DFT-r2SCAN run on Cs2BaCdCl6 (Fm-3m) finished: r2SCAN-calculated gap in the absence of spin-orbit effects = 5.13 eV
r2SCAN, with independent particles run on rhombohedral Sc6SbO12 (R-3) finished: film k at 248 nm = 0.07, refractive index n of the film at 248 nm = 2.52
r2SCAN + spin-orbit coupling run on tetragonal LaScO2S (P4mm), negative charge carriers (e⁻) finished: S (900 K, doping 1e+18 cm⁻³) = -746 μV K⁻¹, S (900 K, doping 1e+19 cm⁻³) = -548 μV K⁻¹, S (900 K, doping 1e+20 cm⁻³) = -354 μV K⁻¹, S (900 K, doping 1e+21 cm⁻³) = -186 μV K⁻¹
DFT-PBEsol run on orthorhombic Bi2S3 (Pccn), +0.8% biaxial strain in the (001) plane finished: volume = 28 Å3/atom; vs expt.: unstrained Bi2S3 (Pnma): volume = 24.91 Å³/atom (diffraction)
DFT-r2SCAN run on orthorhombic Ir5Pt (Cmmm) finished: imaginary part of the dielectric constant due to interband transitions at 3 eV = 17, imaginary part of the dielectric constant due to interband transitions at 5 eV = 5.8
r2SCAN+rVV10 run on hexagonal La (0001)/Ca2SnO4 (010) interface finished: shortest film–substrate distance = 2.28 Å, interface dipole (ID) = -0.254 eV
DFT-r2SCAN run on monoclinic La2Y3Sn4 (P21/c) finished: V_zz(La) = -2.91 ×10²¹ V/m², EFG asymmetry (La) = 0.78, magnitude of e²qQ/h at the La site = 14.5 MHz, position of the highest-frequency peak in the lanthanum NQR spectrum = 2.90 MHz
r2SCAN+rVV10 run on monoclinic Ag5Br6 (C2/m) finished: absorption cross section per unit volume of a small sphere in water from 400 to 700 nm = 0.69 μm²/μm³, absorption cross section per unit volume of a small sphere in water from 700 to 1350 nm = 20 μm²/μm³
r2SCAN+rVV10 run on TaO2 (100)/CaZnF4 (112) interface finished: shortest film–substrate distance = 1.86 Å, interface dipole (ID) = 0.95 eV
DFT-r2SCAN run on orthorhombic EuMn2AsN (Cmcm) finished: bulk modulus = 75 GPa
DFT-r2SCAN run on Mo6Fe11C5 (C2/m) finished: net magnetic moment μ = 1.3 μ_B/atom
DFT-r2SCAN run on orthorhombic Zr2CuSi4 (Cmcm) finished: imaginary part of the dielectric constant due to interband transitions at 3 eV = 17, imaginary part of the dielectric constant due to interband transitions at 5 eV = 14
DFT-r2SCAN run on tetragonal Ag2ZnSn (P4/mmm) finished: hyperbolic bandwidth = 0.00 eV, mean imaginary part of the interband dielectric function from 800 to 2500 nm = 23
DFT (LDA) run on orthorhombic RbCO2 (Pbam) (remark: doubtful: it includes the strain energy of another functional's geometry) finished: E_f = -1.8 eV per atom
DFT-HSE06 run on SmBi3O4Cl4 (P4mm) finished: E_f = -1.7 eV per atom
DFT-r2SCAN run on trigonal HfNbMn4 (P-3m1) finished: DOS(E_F) (with SOC) = 0.68 per eV per atom, cohesive energy per atom with spin-orbit coupling (SOC) = 4.34 eV per atom
DFT-r2SCAN run on tetragonal Pd12AlSn3 (P4/mmm) finished: V_zz(Al) = -0.05 ×10²¹ V/m², EFG asymmetry (Al) = 0.00, magnitude of e²qQ/h at the Al site = 0.188 MHz, position of the highest-frequency peak in the aluminum NQR spectrum = 0.056 MHz
DFT-HSE06 run on monoclinic MgSbSe2I (C2/m), +1.6% uniaxial strain along [100], other dimensions held finished: theoretical min. direct gap = 1.924 eV
r2SCAN with HSE06 band edges run on Sr3O(CO4) (I4/mcm), La on Sr's site, site 8h at 0.18 0.68 0 (remark: further charges may be stable) finished: number of unpaired electrons per defect of charge +1 = 0.00, number of unpaired electrons per defect of charge 0 = 1
DFT-r2SCAN run on orthorhombic YFeRu (Imma) finished: L* = 81, a* = 0.00, b* = 2, C* value in CIELAB color space = 2
DFT-r2SCAN run on rhombohedral KTaO3 (R-3) finished: bulk modulus = 84 GPa; vs expt.: KTaO3 (cubic perovskite, Pm-3m): bulk modulus = 235 GPa (adiabatic)
DFT-r2SCAN run on rhombohedral YNiPd2Ga4 (R-3m) finished: elastic stiffness C11 = 203 GPa, elastic stiffness C12 = 114 GPa, elastic stiffness C13 = 71.5 GPa, elastic stiffness C33 = 149 GPa, elastic stiffness C44 = 37.6 GPa, elastic stiffness C14 = -26.8 GPa
DFT-r2SCAN run on orthorhombic Mg4Rh (Pbam) finished: volume = 20 Å3/atom
DFT-r2SCAN run on orthorhombic Au8Ga3 (Cmmm) finished: mean Bader basin volume V_Bader of Au = 22.0 Å^3, mean Bader basin volume V_Bader of Ga = 11.8 Å^3